Computed values

At the r2SCAN meta-GGA level, β-gallium(III) selenide (Cc, #9) (+1.5% equibiaxial strain in (010)) shows a lowest zone-center optical phonon frequency (negative if imaginary) of 56.26 1/cm, a mean clamped-ion dielectric constant of 6.902 and a n_avg (long-wavelength limit, mean over directions) of 2.627. Measurements on unstrained Ga2Se3 (F-43m) find a refractive index of 2.7 (Wemple-DiDomenico fit to the index from reflectance below the gap). Measurements on unstrained Ga2Se3 (phase not stated) find an electronic permittivity of 8.9. At the r2SCAN meta-GGA level, RbTlS5 (Cm) shows a lowest zone-center optical phonon frequency (negative if imaginary) of 39.97 1/cm, a mean clamped-ion dielectric constant of 4.543 and a n_avg (long-wavelength limit, mean over directions) of 2.131. According to rVV10, Ti2ZrSe6 (P-3m1, #164) ([1-100] axis strained uniaxially by -2.4%) has a lowest zone-center optical phonon frequency (negative if imaginary) of 23.59 1/cm. According to r2SCAN meta-GGA, CuNiZrSi2 (I-4m2, #119) ([100] axis strained uniaxially by +1.2%) has a lowest zone-center optical phonon frequency (negative if imaginary) of 158.1 1/cm. At the PET-OMat-S (machine-learned potential) level, ordered Zn0.25Cd0.75S0.25Se0.5Te0.25 (Cm, #8) ([010] axis strained uniaxially by +1%) shows a lowest zone-center optical phonon frequency (negative if imaginary) of 33.11 1/cm. According to r2SCAN meta-GGA, CdRb2F2Cl2 (I4/mmm, #139) (at 3 gigapascals) has a lowest zone-center optical phonon frequency (negative if imaginary) of 59.42 1/cm, a mean clamped-ion dielectric constant of 2.606, a n_avg (long-wavelength limit, mean over directions) of 1.614 and a Δn (ne − no) of 0.056. At the PET-OMat-S (machine-learned potential) level, Cd4SbAsCl2 (I-4) shows a lowest zone-center optical phonon frequency (negative if imaginary) of 10.06 1/cm. According to SevenNet-l3i5 (machine-learned potential), antiperovskite tetracobalt nitride (+0.8% equibiaxial strain in (001)) has a lowest zone-center optical phonon frequency (negative if imaginary) of 87.96 1/cm. According to DFT (PBEsol), GaNi2La2 (Immm, #71) has a lowest zone-center optical phonon frequency (negative if imaginary) of 85.24 1/cm. According to DFT (PBEsol), HfV2Al4 (I4/mmm) has a lowest zone-center optical phonon frequency (negative if imaginary) of 103.3 1/cm. At the optB88-vdW level, chalcostibite copper antimony disulfide shows a lowest zone-center optical phonon frequency (negative if imaginary) of 11.38 1/cm. At the DFT-LDA level, Zr2O (P-3m1, #164) shows a lowest zone-center optical phonon frequency (negative if imaginary) of 110.8 1/cm. At the N12 level, ordered Hg0.25Zn0.75Se0.5Te0.5 (P3m1, #156) ([11-20] axis strained uniaxially by +3%) shows a lowest zone-center optical phonon frequency (negative if imaginary) of 23.85 1/cm. At the rVV10 level, TlGaSSe (R3m) shows a lowest zone-center optical phonon frequency (negative if imaginary) of 20.18 1/cm. According to MACE-MPA-0+D3(BJ) (machine-learned potential), Ba3TiSe5 (I4/mcm) has a lowest zone-center optical phonon frequency (negative if imaginary) of 32.95 1/cm. At the PET-OMat-S (machine-learned potential) level, PtY2Te (R3m, #160) shows a lowest zone-center optical phonon frequency (negative if imaginary) of 82.67 1/cm.